Compound & Symmetry & Case & Functional & Remark & Result & experimental value \\
\hline
SnSc₃B & Pm3̄m & - & r2SCAN+rVV10 & - & volume per atom 19.9 Å³ per atom & volume = 19.10 Å³/atom (diffraction) \\
Nb₂ZrC₂ (011) surface & Immm & - & r2SCAN meta-GGA & - & E_surf 2.54 J m-2 & - \\
AgFe2S3 & P21/c & - & r2SCAN meta-GGA & - & density-of-states mass of conduction electrons 3.9 m0; effective density of states for electrons at T = 300 K 1.9e+20 per cm³; gap to the next-higher conduction band in the same spin channel 0.00 eV; hole effective mass mp* 3.0 m0; hole density-of-states effective mass 2.7 m0; VB effective density of states at 300 K 1.1e+20 per cm³ & - \\
La₃Si₂ & P4/mbm & - & optB88-vdW & - & magnetic moment 0.00 μB/atom & - \\
tetragonal pentatungsten trisilicide & - & at 300 K & r2SCAN meta-GGA & - & heat-carrier mean free path (median) 65 nm; median speed of heat-carrying phonons 2.8 km/s; median lifetime of heat-carrying phonons 26 ps & - \\
barium magnesium fluoride & Cmc2₁ & - & r2SCAN meta-GGA & - & volume per atom 14.5 Å³ per atom & volume = 14.44 Å³/atom (100 K, diffraction) \\
orthorhombic tin monoselenide & Pnma & inner-shell 3d electrons of Se atoms, reference: 2H-NbSe2, in space group 194 & r2SCAN meta-GGA & - & binding energy with respect to the top of the valence band 53.45 eV; core-level shift 0.35 eV; initial-state core-level shift 0.17 eV; final-state relaxation component of ΔBE 0.18 eV & - \\
AlEu₂NaP₃ & C2/m & - & r2SCAN meta-GGA & - & mean Bader basin volume V_Bader of Na 9.3 Å3; mean Bader basin volume V_Bader of Eu 20.9 Å3; mean Bader basin volume V_Bader of Al 6.1 Å3; mean Bader basin volume V_Bader of P 33.9 Å3 & - \\
ordered In₀.₅Al₀.₅Sb & I4̄2d & In-site Mg (Mg_In) & r2SCAN+rVV10 with HSE06 band edges & - & transition level ε(-1/0) measured from the VBM 0.03 eV; transition level ε(-1/0) measured down from the CBM 1.30 eV & - \\
calcium peroxide & I4₁/amd & - & SCAN & doubtful & mean density of states in a window of roughly ±0.2 eV centred on EF 0.051 states/eV per atom & - \\
ordered Mg₀.₅Hg₀.₂₅Zn₀.₂₅S & I4̄2m & - & r2SCAN meta-GGA & - & volume per atom 22.5 Å³ per atom & - \\
ordered PtSe₀.₅S₁.₅ & C2/m & hole transport & r2SCAN + spin-orbit coupling & The undoped crystal's own electrons and holes change the coefficient by 10 μV/K or more up to 10¹⁹ per cm³ at 900 K, and the second set's often at heavier doping and lower temperature too. Those values, of which some even have their sign reversed, hang on the gap, and on giving electrons and holes the same relaxation time. r2SCAN usually makes a gap too narrow. HSE06 gives these bands a gap of 1.45 eV & peak relaxation-time-normalized power factor at 300 K 20 ×10¹⁰ W/(m K² s); peak relaxation-time-normalized power factor at 600 K 38 ×10¹⁰ W/(m K² s); peak relaxation-time-normalized power factor at 900 K 53 ×10¹⁰ W/(m K² s) & - \\
Sn₂TiTlCl₈ & P1̄ & - & r2SCAN+U+rVV10 & - & density-of-states mass of conduction electrons 7.0 m0; effective density of states for electrons at T = 300 K 4.7e+20 per cm³; gap to the next-higher conduction band in the same spin channel 0.00 eV; opposite-spin CB edge relative to the overall CB minimum 0.51 eV; hole effective mass mp* 5.1 m0; hole density-of-states effective mass 4.0 m0 & - \\
L21 AlTaNi₂ & - & - & r2SCAN meta-GGA & - & Im ε_inter at ħω = 3 eV 14; Im ε_inter at ħω = 5 eV 10 & - \\
scheelite-type sodium perrhenate & - & - & r2SCANh & - & volume per atom 13.7 Å³ per atom & - \\
Hf₀.₅₇Al₀.₄₃O₀.₇₁₄N₀.₇₁₄ glass & - & - & r2SCAN+rVV10 & a learned potential made the glass; this method failed its lab check; its conductivities tend to be low & Allen–Feldman thermal conductivity κAF at 300 K 0.772 W/(m K); thermal diffusivity α at 300 K 0.325 mm²/s & - \\
La2MnNi3Ge4 & P-4m2 & - & r2SCAN meta-GGA & - & modulus of rigidity (G) 55.6 GPa; tensile modulus 142 GPa; Poisson's ratio (μ) 0.28; crystallographic density Dx 7.50 g/cc; K 108 GPa; universal elastic anisotropy (AU) 0.40 & - \\
ordered In₀.₅Ga₁.₅O₃ & P1̄ & Ga-site Fe (Fe_Ga), site 2i at 0.42 0.69 0.82 & r2SCAN with HSE06 band edges & - & transition level ε(+1/+2) measured from the VBM 0.80 eV; transition level ε(+1/+2) measured down from the CBM 2.96 eV; transition level ε(0/+1) measured from the VBM 1.28 eV; transition level ε(0/+1) measured down from the CBM 2.48 eV & - \\
AgFeLa₂N & P4/mmm & - & r2SCAN meta-GGA & - & magnetic moment 0.00 μB/atom & - \\
Mo₄Y₂O₁₅ & P2₁/c & Mo-site Co (Co_Mo), site 4e at 0.12 0.1 0.16, in the growth that favours it most & r2SCAN with HSE06 band edges & - & E_f(q = -3, EF = E_VBM) 14.57 eV & - \\
VPbO₃Cl (001) surface & Pnma & 10.7 Å film & PET-MAD-S 1.6 (machine-learned potential) & - & E_surf 0.26 J m-2 & - \\
Al₂Pd & I4/mmm & - & r2SCAN meta-GGA & - & smallest aluminum–aluminum separation d_min 2.63 Å; Pd–Al nearest-neighbor distance 2.69 Å & - \\
PbNa₃F₆ & R3 & - & r2SCAN shifted to the HSE06 gap & - & long-wavelength refractive index 1.65; optical dielectric constant 2.74; index of refraction at 589 nm 1.38; double refraction at long wavelengths 0.086; refractive-index anisotropy at 589 nm 0.187; energy at which direct absorption first reaches 1 per micrometre 1.57 eV & - \\
IrZnAgF₆ & P3̄1c & - & r2SCAN meta-GGA & - & mean vibrational wavenumber of the Ag sublattice 86 1/cm; mean vibrational wavenumber of the Zn sublattice 183 1/cm; mean vibrational wavenumber of the Ir sublattice 172 1/cm; mean vibrational wavenumber of the F sublattice 311 1/cm & - \\